Simulation summary

W₆Si₃C₂N in No. 3; DFT (PBEsol); D(E) averaged from about 0.4 eV below to about 0.4 eV above E_F 0.467 states/eV per atom
Ga₂Co₃B₂ in No. 65; DFT (r2SCAN); maximum local magnetic moment 0.92 μ_B; magnetic polarization J 0.40 T; absolute spin polarisation at the Fermi level 8 %; energy change from FM to the most stable non-FM ordering 15 meV per magnetic atom
SbSe₂ in No. 63; hybrid DFT (HSE06); calculated SOC-corrected band gap 0.00 eV
Ga₃AgLa in No. 119; DFT (r2SCAN); plasma frequency 4.40 eV; root-mean-square Fermi velocity 7.43 ×10⁵ m/s; ρλ 19.7 ×10⁻¹⁶ Ω m²; lowest free-carrier plasma energy 3.91 eV; maximum plasma frequency 4.62 eV; ρλ product along the best axis 19.0 ×10⁻¹⁶ Ω m²
Mn2Au3Al in P4mm, Cd substituting for Au (next to 4 Al, 1 Au and 5 Mn), 1 in 12; r²SCAN+rVV10 (remark: doubtful: it includes the strain energy of another functional's geometry); substitution energy 1.18 eV
AlAgCsF₆ in No. 5; r²SCAN+rVV10; atomic volume 18.1 Å³/atom; vs measured: AlAgCsF6 (Pnma): volume 15.37 Å³/atom (diffraction)
Zn₂Y₂Se in No. 166; DFT (r2SCAN); ρ × λ (worst axis) 17.3 ×10⁻¹⁶ Ω m²
SnMgRbCs in No. 38; DFT (r2SCAN); electron DOS effective mass 0.26 m_e; N_C (300 K) 3.3e+18 cm⁻³; energy separation to the next conduction band 0.22 eV; hole effective mass m_h* 2.2 m_e; valence-band density-of-states effective mass 3.3 m_e; N_v at 300 K 1.5e+20 cm⁻³
Pt₂Ba₆Se in No. 146; DFT (r2SCAN); ρ × λ (worst axis) 67.1 ×10⁻¹⁶ Ω m²
V₆CuO₁₅ in No. 1; r²SCAN+U; width of the fully spin-polarized energy window below the VBM 0.09 eV; energy separation between the spin-up and spin-down conduction band minima 0.02 eV
Mo₁₃V₂ in No. 2; DFT (r2SCAN); mean Bader atomic volume of vanadium 10.8 Å³; mean Bader atomic volume of molybdenum 16.0 Å³
K3RuCl6 in P21/c; r²SCAN+rVV10; magnetic polarization J 0.043 T
Ni₄BaO₈ in No. 164; r²SCAN+U; mass density 4.85 g cm⁻³; E_compound − E_competing phases 79 meV atom⁻¹
PtRh₂RuLa₆ in No. 146; DFT (r2SCAN); occupation n_4d per Rh atom 8.4; band center ε_4d − E_F of occupied Rh states -2.55 eV; occupation n_5d per Pt atom 8.9; band center ε_5d − E_F of occupied Pt states -3.75 eV
C₄H₈BNaO₄ in No. 15; hybrid DFT (HSE06); calculated smallest direct gap 6.17 eV; calculated SOC-corrected band gap 6.17 eV
La₂GeSi in No. 38; DFT (r2SCAN); K_0 66 GPa